[r2SCAN] hexagonal LuH₃: hull distance = 0.0 meV/atom, cohesion energy = 3.52 eV per atom, DOS at EF = 0.013 per eV per atom, unrenormalised electronic heat capacity coefficient = 0.12 mJ/(mol K²), mass density = 8.61 g cm⁻³ [measured: density 8.36 g/cm³ (hexagonal)]
[r2SCAN] Ge4 Mn4 Ti3 (space group Immm, No. 71): hull distance = 128 meV/atom, cohesion energy = 4.24 eV per atom, DOS at EF = 0.54 per eV per atom, unrenormalised electronic heat capacity coefficient = 14.1 mJ/(mol K²), mass density = 6.51 g cm⁻³
[r2SCAN] Al1 Hf1 Ti1 Zn1 (space group P4mm, No. 99): hull distance = 78 meV/atom, cohesion energy = 4.33 eV per atom, DOS at EF = 0.57 per eV per atom, unrenormalised electronic heat capacity coefficient = 5.36 mJ/(mol K²), mass density = 7.78 g cm⁻³, formation enthalpy with spin-orbit coupling = -0.303 eV per atom
[r2SCAN+rVV10] InHfTe2 (space group P-3m1): hull distance = 97 meV/atom, cohesion energy = 4.22 eV per atom, DOS at EF = 0.36 per eV per atom, unrenormalised electronic heat capacity coefficient = 3.44 mJ/(mol K²), mass density = 7.75 g cm⁻³, formation enthalpy with spin-orbit coupling = -0.630 eV per atom
[r2SCAN] orthorhombic SrRuO₃: hull distance = 0.0 meV/atom, cohesion energy = 5.37 eV per atom, DOS at EF = 0.24 per eV per atom, unrenormalised electronic heat capacity coefficient = 2.85 mJ/(mol K²), mass density = 6.48 g cm⁻³ [measured: Sommerfeld coefficient 30 mJ/(mol K²) (from 1 to 7 K, by relaxation calorimetry, on a polycrystal), density 6518 kg/m³ (orthorhombic perovskite)]
[r2SCAN] Ta5W4Au (space group P4/mmm): hull distance = 61 meV/atom, cohesion energy = 7.57 eV per atom, DOS at EF = 0.87 per eV per atom, unrenormalised electronic heat capacity coefficient = 20.5 mJ/(mol K²), mass density = 17.9 g cm⁻³, formation enthalpy with spin-orbit coupling = -0.073 eV per atom
[r2SCAN] V5Se2S2 (space group C2/m): hull distance = 83 meV/atom, cohesion energy = 4.79 eV per atom, DOS at EF = 0.06 per eV per atom, unrenormalised electronic heat capacity coefficient = 1.35 mJ/(mol K²), mass density = 5.22 g cm⁻³
[r2SCAN] Eu1 Mg2 Si2 (space group I4/mmm, No. 139): hull distance = 6 meV/atom, cohesion energy = 3.40 eV per atom, DOS at EF = 0.41 per eV per atom, unrenormalised electronic heat capacity coefficient = 4.85 mJ/(mol K²), mass density = 3.97 g cm⁻³
[r2SCAN] Co3 Sc2 Si5 (space group C2/c, No. 15): hull distance = 0.0 meV/atom, cohesion energy = 5.24 eV per atom, DOS at EF = 0.28 per eV per atom, unrenormalised electronic heat capacity coefficient = 6.7 mJ/(mol K²), mass density = 4.99 g cm⁻³
[r2SCAN] Au7 Ca3 Si4 (space group C2/m, No. 12): hull distance = 41 meV/atom, cohesion energy = 4.01 eV per atom, DOS at EF = 0.31 per eV per atom, unrenormalised electronic heat capacity coefficient = 10.1 mJ/(mol K²), mass density = 10 g cm⁻³, formation enthalpy with spin-orbit coupling = -0.543 eV per atom
[r2SCAN] Ge1 Ni2 Zr1 (space group P6₃/mmc, No. 194): hull distance = 32 meV/atom, cohesion energy = 5.36 eV per atom, DOS at EF = 0.64 per eV per atom, unrenormalised electronic heat capacity coefficient = 6.08 mJ/(mol K²), mass density = 8.20 g cm⁻³
[r2SCAN] YIr2Ga2 (space group P4/nmm): hull distance = 5 meV/atom, cohesion energy = 5.62 eV per atom, DOS at EF = 0.40 per eV per atom, unrenormalised electronic heat capacity coefficient = 4.75 mJ/(mol K²), mass density = 11.34 g cm⁻³, formation enthalpy with spin-orbit coupling = -0.790 eV per atom